r2SCAN+U run on CaMn2O4 (space group Pbcm), at 600 K finished: median free path (heat carriers) = 7.7 nm, median speed (heat carriers) = 3.5 km/s, median lifetime (heat carriers) = 2.0 ps
HSEsol run on Cd2HgS2Se (space group #44) finished: calculated band gap = 1.04 eV
r²SCAN run on Ca3Pd2Si2 (space group Pbcm) finished: states at the Fermi level = 0.30 per eV per atom
r²SCAN run on Ba-Pd-In compound BaPd5In2 (space group #71) finished: colour CIELAB (L*) = 81, colour CIELAB (a*) = 2, colour CIELAB (b*) = 2, colour CIELAB (C*) = 2
r²SCAN run on As2CsH2O8Sc (space group #2) finished: elastic constant (C11) = 65.2 GPa, elastic constant (C12) = 26.9 GPa, elastic constant (C13) = 25.9 GPa, elastic constant (C22) = 95.7 GPa, elastic constant (C23) = 36.8 GPa, elastic constant (C33) = 77.5 GPa
HSE06 run on BaTcO3 (space group Pm-3m) finished: net moment = 0.00 μB per atom
r²SCAN run on Ba4Ga6O12S (space group I-43m) finished: mean on site force constant (Ba) = 91 N/m, mean on site force constant (Ga) = 390 N/m, mean on site force constant (O) = 234 N/m, mean on site force constant (S) = 57 N/m
r²SCAN run on MgZn4S5 (space group P3m1), at 600 K finished: frequency below which heat is carried in 100 nm grains (50%) = 66 cm-1, frequency below which heat is carried in 100 nm grains (90%) = 139 cm-1
r2SCAN+rVV10 run on cubic indium phosphide (110)/cubic rubidium telluride (110) interface finished: work of separation = 0.57 J/m², shortest distance across = 2.85 Å, interface dipole = 1.90 eV
optB86b-vdW run on ClHSTi (space group #160) (remark: doubtful: it includes the strain energy of another functional's geometry) finished: energy of formation = -1.25 eV per atom
LDA run on manganese boride Mn2B (space group #140), at p = 8 GPa finished: volume = 8.2 Å³ per atom [experiment: Mn2B (I4/mcm) at ambient pressure: volume = 9.29 Å³/atom (diffraction)]
HSE06 run on beta-N4Si3, Ge(Si)-Mg(Si) finished: binding energy (positive if they attract) (Ge_Si(0) + Mg_Si(0) → Ge_Si–Mg_Si(0)) = 0.11 eV, binding energy (positive if they attract) (Ge_Si(0) + Mg_Si(-1) → Ge_Si–Mg_Si(-1)) = 0.00 eV
r²SCAN run on SrCaSiO4 (space group P21/m), (001) surface, ending in Sr over O finished: surface energy = 0.86 J/m²
r²SCAN run on scandium iridium boride Sc6Ir2B (space group #189) finished: largest atomic moment = 0.19 μB, magnetisation = 0.11 T, size of the spin polarisation at Fermi level = 38 %, lead of parallel spins over the best other order = 15 meV per magnetic atom
r²SCAN run on Ag-Zn-Al compound AgZn7Al12 (space group #148) finished: bulk modulus = 79 GPa
r2SCAN+U run on Sm2Mo2O7 (space group I41/a) finished: rms displacement at 298 K (Sm, c) = 0.082 Å, rms displacement at 298 K (Sm, perpendicular to c) = 0.082 Å, rms displacement at 298 K (Mo, c) = 0.054 Å, rms displacement at 298 K (Mo, perpendicular to c) = 0.055 Å, rms displacement at 298 K (O, c) = 0.076 Å, rms displacement at 298 K (O, perpendicular to c) = 0.077 Å
r2SCAN + SOC run on LaMgNbO6Sr (space group #82), holes finished: highest power factor over relaxation time (300 K) = 22 ×10¹⁰ W/(m K² s), highest power factor over relaxation time (600 K) = 34 ×10¹⁰ W/(m K² s), highest power factor over relaxation time (900 K) = 37 ×10¹⁰ W/(m K² s)
r2SCAN+U run on lanthanum copper cobalt oxide LaCu3Co4O12 (space group #204) finished: electron density of states mass = 4.1 m_e, effective density of conduction states at 300 K = 2.1e+20 per cm³, distance to the next conduction band = 0.00 eV, hole mass = 7.1 m_e, hole density of states mass = 17 m_e, effective density of valence states at 300 K = 1.7e+21 per cm³
r2SCAN+rVV10 run on Ba2Cd2O2SeTe (space group #156) finished: energy above hull = 4 meV/atom, cohesive energy = 4.07 eV/atom, density = 5.81 g/cm³, formation energy with spin-orbit coupling = -1.819 eV/atom
r2SCAN+rVV10 with HSE06 band edges run on titanium nitride (001) on top of yttrium oxyfluoride (0001) finished: electron barrier = 1.61 eV
r²SCAN run on BiErGeO5 (space group #61) finished: electrons per atom (filled shells, Ge 4s) = 0.5, band centre from the valence band top (filled shells, Ge 4s) = -6.68 eV, electrons per atom (filled shells, Ge 4p) = 1.0, band centre from the valence band top (filled shells, Ge 4p) = -3.87 eV, electrons per atom (filled shells, O 2p) = 5.0, band centre from the valence band top (filled shells, O 2p) = -2.18 eV
r2SCAN+rVV10 run on yttrium telluride YTe5 (space group #63) finished: interband ε2 (3 eV) = 5.2, interband ε2 (5 eV) = 8.8
r2SCAN+rVV10 run on tetragonal tetrapalladium sulfide (100)/tetragonal lanthanum copper oxyselenide (101) interface (remark: this method failed a lab check: work of separation) finished: work of separation = 1.57 J/m²
r²SCAN run on strontium zinc bismuth fluoride SrZnBiF (space group #129) finished: volume = 22.8 Å³ per atom
r2SCAN+rVV10 run on Ba2BrO2SSb (space group #11), Mössbauer signal from 121Sb nuclei finished: isomer shift against InSb (Sb) = -1.01 mm/s, quadrupole coupling (Sb) = 14.81 mm/s, field gradient Vzz (Sb) = -33.8 ×10²¹ V/m², field gradient's asymmetry (Sb) = 0.12
r2SCAN+U run on GeMnO6Te (space group #163), absolute temperature 300 K finished: lattice thermal conductivity within one 100 nm grain (a) = 8.2 W/(m K), lattice thermal conductivity within one 100 nm grain (b) = 8.2 W/(m K), lattice thermal conductivity within one 100 nm grain (c) = 3.6 W/(m K)
r2SCAN+rVV10 with HSE06 band edges run on strontium gallium aluminum selenide Sr2GaAlSe5 (space group #36), V(Ga), in the growth limit that most favours this defect (remark: further charges may be stable) finished: formation energy with Fermi level in mid gap = 1.17 eV
HSE06 run on chalcopyrite CdGeP2, Zr(Cd), sublattice concentration 1/16 finished: calculated widest gap near the Fermi level = 0.764 eV, calculated gap between filled and empty levels = 0.645 eV, net spin moment of the cell = 2 μB, largest spin moment on one atom = 0.779 μB [experiment: undoped CdGeP2 (I-42d): band gap = 1.8 eV]
r2SCAN+rVV10 run on Po2SrTl2 (space group #166) finished: field gradient Vzz (Po) = -7.60 ×10²¹ V/m², field gradient's asymmetry (Po) = 0.00
r2SCAN+rVV10 run on As3ScSe6 (space group #2) finished: calculated least direct gap = 1.06 eV
r2SCAN+U and HSE06 run on nickel niobium oxide NiNb2O6 (space group #136) (remark: has imaginary modes) finished: electronic permittivity = 5.49, refractive index = 2.34, birefringence = 0.109, reflectance below the gap = 0.161, electronic polarisability = 14.6 Å³ per formula unit, highest polar longitudinal frequency = 847 cm-1
PBEsol run on Sc3AlO6 (space group R-3), (21-31) surface finished: surface energy = 1.42 J/m²